1. SnSeS in P63mc, T/K = 300: r2SCAN+rVV10 median mean free path Λ of thermal energy carriers 46 nm, median group speed of heat-conducting phonon modes 2.6 km/s, thermal-conductivity-weighted median phonon lifetime 14 ps
2. InSnSb in P3m1, uniaxially strained by +1.5% along [0001]: rev-vdW-DF2 mean atomic volume 30 Å^3/atom
3. Ta2PdSe2S4 in C2/m: r2SCAN + SOC (remark: The undoped crystal's own electrons and holes change the coefficient by 10 μV/K or more up to 10²⁰ per cm³ at 300 K, up to 10²⁰ at 600 K and up to 10²¹ at 900 K, and the second set's often at heavier doping and lower temperature too. Those values, of which some even have their sign reversed, hang on the overlap, and on giving electrons and holes the same relaxation time. r2SCAN can close a real gap. HSE06 gives these bands no gap) intrinsic carrier concentration at 300 K 4.4e+20 per cm³, intrinsic carrier concentration at 600 K 4.7e+20 per cm³, intrinsic carrier concentration at 900 K 5.2e+20 per cm³
4. BaPt6B2 in P6/mmm: r2SCAN ρλ along the worst axis 18.7 ×10⁻¹⁶ Ω m²
5. Nb5Se2Te2 in I4/m, random mixed crystal: r2SCAN mean atomic volume 21 Å^3/atom
6. Nb2W3Mo4 in P-3m1: HSE06 (remark: without LO-TO splitting) ω_max(Γ) 261 1/cm
7. Y6Si2SbSe3 in C2/m: r2SCAN+rVV10 bulk elastic modulus 73 GPa
8. GaAl2B2N5 in Cm: LDA (remark: doubtful: it includes the strain energy of another functional's geometry) E_f -1.2 eV atom⁻¹
9. MgCoAl5 in P4/mmm: r2SCAN ratio of absorption cross-section to particle volume for a small sphere suspended in water at wavelengths of 400 to 700 nm 10 μm²/μm³, ratio of absorption cross-section to particle volume for a small sphere suspended in water at wavelengths of 700 to 1350 nm 3.1 μm²/μm³
10. NbVW in P4/nmm: r2SCAN V_zz at the Nb nucleus 0.22 ×10²¹ V/m², EFG asymmetry (Nb) 0.00, size of the Nb NMR quadrupolar coupling C_Q 1.73 MHz, Nb NQR frequency ν_NQR (highest line) 0.289 MHz, V_zz at the V nucleus -1.09 ×10²¹ V/m², EFG asymmetry (V) 0.00
11. (10-10) Zr4SnB2N2 surface in P63mc: PBEsol work function φ 3.5 eV
12. Sr2AlFeO6 in Fm-3m: PET-OMat-S (machine-learned potential) (remark: not the ground state) θ_D from elastic constants 520.0 K
13. Ba2ScAlS5 in Cmc21: r2SCAN+rVV10 shear modulus μ 26.2 GPa, elastic modulus 66.8 GPa, Poisson's ratio ν 0.28, crystallographic density D_x 3.77 g/cm^3, hydrostatic bulk modulus 49.0 GPa, universal anisotropy index (5G_V/G_R + K_V/K_R − 6) 0.90
14. Mo2C in Pnma: r2SCAN E_f -0.2 eV atom⁻¹; vs measured: Mo2C (phase not stated): formation enthalpy -11 kcal/mol (298 K, combustion calorimetry)
15. Gd3IO8 in Cmcm: HSE06 computed energy band gap 4.1 eV
16. Ba(BrO3)2 in Fdd2: r2SCAN 5p-projected electron count per Ba site in the occupied bands 6.0, occupied Ba 5p band center relative to the valence band maximum -9.67 eV, 4p-projected electron count per Br site in the occupied bands 2.5, occupied Br 4p band center relative to the valence band maximum -5.56 eV, 2p-projected electron count per O site in the occupied bands 4.8, occupied O 2p band center relative to the valence band maximum -1.82 eV
17. Sr4RhAg in C2/c: r2SCAN Drude plasma frequency 2.25 eV, root mean square (RMS) electron velocity on the Fermi surface 3.38 ×10⁵ m/s, bulk resistivity × electron mean free path 34.9 ×10⁻¹⁶ Ω m², minimum unscreened plasma frequency 1.86 eV, ω_p,max 2.66 eV, ρλ product along the best axis 26.1 ×10⁻¹⁶ Ω m²
18. Ba2PdAg in P21/m: r2SCAN elastic tensor component C46 0.2 GPa
19. SrCuSF in P4/nmm, Sr-site vacancy, at the chemical potential limit most favorable to the defect: r2SCAN with HSE06 band edges (remark: further charges may be stable) E_f(q = -2, E_F = E_VBM) 2.94 eV
20. La3NiC4 in C2/m: r2SCAN N_5d(E_F) of La in states/(eV·La atom) 0.76, N_4f(E_F) of La in states/(eV·La atom) 0.16, N_3d(E_F) of Ni in states/(eV·Ni atom) 0.37, N_2p(E_F) of C in states/(eV·C atom) 0.21
21. (0 1 0) RbVCl6 surface in C2/m, 17.2 Å thick layer: HSE06 (remark: doubtful: it includes the strain energy of another functional's geometry) specific surface energy 0.0 J/m²
22. TaNb2Fe8Al in P3m1, Cu substituting for Fe (site 2 of 4), 1 in 24: PBEsol substitution energy 0.6 eV
23. pyrite-type RhSe2 in Pa-3, (100) surface, ending in Se over Rh: r2SCAN specific surface energy 0.4 J/m²
24. h-ScRuSi: r2SCAN electron-phonon coupling parameter λ_ep 0.35, proportion of the total e-ph coupling strength λ carried by the three lowest-lying branches 14 %, superconducting critical temperature T_c 0.14 K, anisotropic superconducting transition temperature 0.16 K, critical temperature T_c estimated with McMillan's equation 0.16 K, Allen–Dynes T_c 0.16 K; vs measured: ScRuSi (Pnma): superconducting temperature 2.35 K (with a transition spread from 2.0 to 2.9 K, from the heat capacity's jump, on a polycrystal)